Calculated properties

DFT-PBEsol predicts that BAlSb₂ [R3m, rhombohedral] has a S(298.15 K) of 112.64 J/(mol K).
PBEsol, quasi-harmonic to first order, at constant pressure gives CsBaOs4P4 [P4/mmm] a Cp at 300 K (PBEsol) of 229 J/(mol K).
PET-OMAD-S (machine-learned potential) gives rock-salt ZnO [Fm-3m] an average linear thermal expansion coefficient at 300 K of 18.17 ppm/°C, a Grüneisen constant γ at 300 K of 2.614, a Cp (300 K) of 45.08 J/(mol K) and a S(298.15 K) of 48.36 J/(mol K). In experiments on ZnO (Fm-3m), the linear thermal expansion coefficient is 15.9 10⁻⁶/K (nanostructure, 298 K, X-ray powder diffraction). In experiments on ZnO (P63mc), the Grüneisen parameter is 0.64 (298 K), the heat capacity is 41.1 J/(mol K) (298 K) and the standard entropy is 43.64 J/(mol K) (single crystal, 298.15 K, calorimetry).
PBEsol, harmonic predicts that LaLuCu₂ [Fm-3m, cubic] has an upper bound over lower bound of the lowest phononic bandgap from DFT-PBEsol (taken as 1 without a gap) of 1, a harmonic ZPVE at the GGA-PBEsol level of 16.0 meV/atom and a phonon entropy at 298 K calculated with the PBEsol functional of 196.0 J/(mol K).
PBEsol+DMFT at 600 K with a fixed double counting predicts that β-TiFeH [Pmma, orthorhombic] (double counting: fixed, kelvin: 600) has a smaller of the magnetic-ion shares of the valence and conduction band edge states in DMFT, taken as 0 when no gap exists or a wide band sets it of 0.0 % and an electronic heat capacity coefficient by DMFT of 9.6 mJ/(mol K²).
r²SCAN, harmonic predicts that KNaHgTe2 [I-4m2] (element: K) has an upper bound over lower bound of the lowest forbidden phonon frequency range (DFT-r2SCAN, 1 if there is none) of 1.79, a vibrational zero-point energy at the r²SCAN level of 17.0 meV/atom, a vibrational entropy S_vib at 298 K (r2SCAN) of 252.5 J/(mol K), a mean vibration frequency of potassium atoms with the r²SCAN meta-GGA of 64 cm⁻¹ and a r²SCAN average force constant of potassium of 10 N/m.
PET-OMAD-S (machine-learned potential) gives SrAg₂Si₂ [I4/mmm, tetragonal] a lowest zone-centre optic mode frequency (negative when imaginary) of 87.58 cm⁻¹, an average linear thermal expansion coefficient at 300 K of 16.01 ppm/°C, a Grüneisen constant γ at 300 K of 1.867, a Cp (300 K) of 119.85 J/(mol K) and a S(298.15 K) of 175.40 J/(mol K).
DFT-PBEsol gives TaNi2Ga [Fm-3m] a lowest zone-centre optic mode frequency (negative when imaginary) of 139.9 cm⁻¹, an average linear thermal expansion coefficient at 300 K of 11.14 ppm/°C, a Grüneisen constant γ at 300 K of 2.303, a Cp (300 K) of 98.96 J/(mol K) and a S(298.15 K) of 147.84 J/(mol K).
a learned potential, harmonic, on a structure that the potential relaxed and DFT didn't predicts that CsTc₂As₂ [I4/mmm, tetragonal] has an upper-to-lower edge frequency ratio of the lowest phonon band gap (machine-learning potential, 1 if no gap) of 1, an EZP (ML potential) of 28.9 meV/atom and a S_vib (298 K, MLIP) of 185.5 J/(mol K).
a learned potential, harmonic, on a structure that the potential relaxed and DFT didn't gives LiAlSiO4 [I-4] an upper-to-lower edge frequency ratio of the lowest phonon band gap (machine-learning potential, 1 if no gap) of 1.01, an EZP (ML potential) of 95.3 meV/atom and a S_vib (298 K, MLIP) of 91.7 J/(mol K). In the lab, LiAlSiO4 (eucryptite) shows a standard entropy of 103.7 J/(mol K) (298 K).
r²SCAN, harmonic, at constant volume predicts that molybdenum trioxide (MoO3) [Cc, monoclinic] has a harmonic heat capacity at 298 K by r2SCAN of 72.0 J/(mol K). As measured, MoO3 (orthorhombic, Pnma) has a heat capacity of 75 J/(mol K) (298 K).
PET-MAD, quasi-harmonic to first order, at constant pressure (on a structure that the potential relaxed and DFT didn't) gives LaMg₂Ag₂ [I4/mmm, tetragonal] a MLIP-predicted specific heat at constant pressure at 300 K of 122.5 J/(mol K).
PET-OMAD-S (machine-learned potential) gives FeB-type zirconium monosilicide (ZrSi) a lowest zone-centre optic mode frequency (negative when imaginary) of 144.9 cm⁻¹, an average linear thermal expansion coefficient at 300 K of 8.894 ppm/°C, a Grüneisen constant γ at 300 K of 1.679, a Cp (300 K) of 44.58 J/(mol K) and a S(298.15 K) of 48.76 J/(mol K). Measurements on ZrSi (phase not stated) find a linear thermal expansion coefficient of 8.3 10⁻⁶/K.
DFT-PBEsol gives Cd₂SeS [P-4m2, tetragonal] an average linear thermal expansion coefficient at 300 K of 4.022 ppm/°C, a Grüneisen constant γ at 300 K of 0.463, a Cp (300 K) of 94.64 J/(mol K) and a S(298.15 K) of 158.68 J/(mol K).
DFT-PBEsol gives CsCl-type SiRu [Pm-3m, cubic] an average linear thermal expansion coefficient at 300 K of 7.869 ppm/°C, a Grüneisen constant γ at 300 K of 2.203, a Cp (300 K) of 44.76 J/(mol K) and a S(298.15 K) of 46.62 J/(mol K).
DFT-PBEsol gives LiPd [P-6m2] a S(298.15 K) of 54.92 J/(mol K).